Computed values

rutile RuO₂, biaxial ε∥ = +3%, (110) plane by rSCAN → computed bandgap 0.0 eV [experimental value: unstrained RuO2 (rutile, P42/mnm): band gap 0 eV (metallic, no gap)]
Cu₃SbSe₄ [Pmn2₁, orthorhombic] by HSE → computed bandgap 0.0 eV [experimental value: Cu3SbSe4 (I-42m): band gap 0.29 eV (roughly, a direct gap, at room temperature, by diffuse reflectance, on a polycrystal)]
CaV₃O(PO₄)₃ [P2₁, monoclinic] by HSE → computed bandgap 2.4 eV
TiCo₂Al₅ [I4/mmm, tetragonal] by HSE12s → computed bandgap 0.0 eV
ZrSe3 [P21/m] by vdW-DF-cx → computed bandgap 0.0 eV [experimental value: optical gap 1.25 eV (ZrSe3 type)]
Mg₂AgPd₃Al₄ [P1, triclinic] by r²SCAN → computed bandgap 0.0 eV
ZnGeAsP [I212121] by HSE → computed bandgap 1.7 eV
NaMo3Se3 [P63/m] by HSE → computed bandgap 0.0 eV
Ge2Te3 [P1], on the lattice of Sn2Te3 by GGA-PBEsol (remark: doubtful: the gap is so narrow that the bands may be crossed or inverted) → computed bandgap 0.1 eV
BiHf23O48 [F222] by HSE → computed bandgap 1.9 eV
LaY₃Pd₄O₁₀ [Pm, monoclinic], biaxial ε∥ = -2.4%, (001) plane by LDA → computed bandgap 1.3 eV
ordered Fe₃Si₀.₂₅Ge₀.₇₅ [Pm3̄m, cubic] by TM → computed bandgap 0.0 eV
Li₂Pd₃Ge [P3̄m1, trigonal] by r²SCAN → computed bandgap 0.0 eV
In2PAs [P3m1], +2.4% biaxial strain in the (0001) plane, other dimensions held by rev-vdW-DF2 → computed bandgap 0.0 eV
Co₃RhAs₄S₄ [R3, rhombohedral] by DSH → computed bandgap 1.9 eV
PbGeS₃ [P2₁/c, monoclinic] by HSE → computed bandgap 2.7 eV [experimental value: band gap 2.4 eV (monoclinic)]
HoICl₂ [C2/m, monoclinic] by HSE (remark: 4f levels left out) → computed bandgap 4.5 eV
In3Ba2SrAsSb2 [Amm2], on the lattice of Na3Ba2SrAsSb2 by r²SCAN → computed bandgap 0.0 eV
Ga₄Al₅Sb₉ [P3m1, trigonal] by HSE06 with spin-orbit coupling → computed bandgap 0.9 eV
FeB-type TiSi, (001) biaxial strain, ε∥ = +1%, ε⊥ = 0 by HSE → computed bandgap 0.0 eV [experimental value: unstrained TiSi (Pnma): band gap 0 eV (metallic, no gap)]
RhCuSn4 [I4/mcm] by r²SCAN → computed bandgap 0.0 eV
ordered Ge₀.₁₂₅Si₀.₈₇₅ [P4̄m2, tetragonal], (001) biaxial strain, ε∥ = +4.5%, ε⊥ = 0 by GGA-PBEsol (remark: doubtful: the gap is so narrow that the bands may be crossed or inverted) → computed bandgap 0.1 eV
wurtzite-stannite Cu₂ZnSnS₄ by HSE → computed bandgap 1.2 eV
SrRh2B2N [I4/mmm], at 5 GPa by HSE → computed bandgap 0.0 eV
Y₂Pt₃Zn [R3̄m, rhombohedral] by HSE → computed bandgap 0.0 eV
LiCuGeS₃ [P2₁/m, monoclinic] by HSE → computed bandgap 1.1 eV
Sc₁₁Nb₃O₂₄ [P1, triclinic] by HSE → computed bandgap 4.5 eV
LiInSnO₄ [Imma, orthorhombic] by r²SCAN → computed bandgap 2.9 eV
elpasolite Cs₂KCoF₆ by MN15-L → computed bandgap 2.3 eV
ZnFe₂CrO₆ [R3, rhombohedral] by TM → computed bandgap 0.0 eV
Hf2TiSiC4 [P3m1], P3m1 order with 40% unlike pairs by DSH → computed bandgap 1.7 eV
ordered Hf₀.₅Ti₂.₅Zn₂ [P4/mmm, tetragonal] by r²SCAN → computed bandgap 0.0 eV